Task: estimate the a study of an altermagnet's splitting in HSE06 (with r2SCAN's k-mesh correction) result for NaMnMoN3 (Cc, no. 9).
Answer: HSE06-calculated average altermagnetic (AM) splitting of opposite-spin bands 0.078 eV

In the lab, ReB2 (P63/mmc) at ambient pressure shows a volume of 9.08 Å³/atom (diffraction).
Task: estimate the r2SCAN result for hexagonal ReB2 (P63/mmc) (at 4 GPa).
Answer: volume per atom 9.0 Å^3/atom

Task: estimate the HSE06 result for Na3BN2 (P42/mnm).
Answer: calculated minimum direct band gap 3.04 eV

Experiment gives ZrCo2 (Fd-3m) a density of 8.46 g/cm³.
Task: estimate the r2SCAN result for C15 ZrCo2 (Fd-3m).
Answer: density 8.29 g/cm^3, decomposition energy (negative if stable) 34 meV per atom, crystal binding energy relative to isolated atoms 5.26 eV per atom and electronic density of states at the Fermi level N(EF) 0.63 per eV per atom

Task: estimate the r2SCAN result for LuZrNi2H6 (Amm2, no. 38).
Answer: density 7.89 g/cm^3, decomposition energy (negative if stable) 6 meV per atom, crystal binding energy relative to isolated atoms 3.85 eV per atom and electronic density of states at the Fermi level N(EF) 0.31 per eV per atom

Task: estimate the PET-OMAD-S (machine-learned potential) result for CsRb2I3 (P-3m1, no. 164).
Answer: enthalpy of formation -1.61 eV per atom

Task: estimate the PBEsol result for B2AsSb (R3m) (+0.75% uniaxial strain along [0001]).
Answer: volume per atom 15.8 Å^3/atom

Q: What does r2SCAN give for 1200 °C-grown Si with 10^20.3/cm³ B doping?
A: The log10 of the free hole concentration p in cm⁻³ is 20.30, the acceptor transition level relative to the VBM is 0.0274 eV and the dopant supersaturation is 0.0778 eV.

Q: What does PBEsol+D3 give for cubic BaCl2 (Fm-3m, no. 225)?
A: The calculated energy gap is 5.40 eV.

Q: What does LDA give for cubic BAs (F-43m) (+1.2% biaxial strain in the (001) plane)?
A: The directionally averaged hole effective mass (harmonic mean) is 0.225 m_e.

As measured, ZnO (P63mc) has a volume of 11.90 Å³/atom (293 K, diffraction).
Q: What does PET-OMAD-S+D3(BJ) (machine-learned potential) give for wurtzite ZnO (P63mc)?
A: The volume per atom is 11.6 Å^3/atom.

Q: What does DD-r2SCANH with spin-orbit coupling give for CdThBr6 (P-31c, no. 163)?
A: The calculated energy gap is 5.91 eV.

Task: estimate the PBEsol result for RbS2 (I4/mmm, no. 139).
Answer: density 2.847 g/cm^3, mean nearest-neighbor separation 2.392 Å, cell length a 4.572 Å, cell length c 8.346 Å and S-site bond distance averaged over the first neighbor shell 2.001 Å

Task: estimate the r2SCAN+rVV10 result for K2PtTe (Cmcm, no. 63).
Answer: density 5.61 g/cm^3 and crystal binding energy relative to isolated atoms 3.35 eV per atom

Task: estimate the PBE0@PBE result for rhombohedral GeTe.
Answer: calculated smallest direct gap 1.561 eV

In experiments on ZrN (Fm-3m), the plasma energy is 7.66 eV (film, 295 K, Drude-Lorentz fit to published optical spectra).
Task: estimate the vdW-DF-cx result for rock-salt ZrN (Fm-3m) (+1.5% uniaxial strain along [110]).
Answer: DOS within ~0.2 eV of EF 0.329 states/eV per atom, mean Fermi velocity ⟨vF⟩ 10.18 10⁵ m/s, direction-averaged Drude plasma frequency 8.791 eV and mean ρ0 × λ over crystal directions 6.671 10⁻¹⁶ Ω m²